First-principles data

When B1 chromium mononitride is calculated with PBE, the spin contribution to the Cr magnetic moment is 2.05 μB. Experimentally, it has an ordered moment of 2.4 μB (for Cr, in the orthorhombic phase below the Néel point, by neutron diffraction).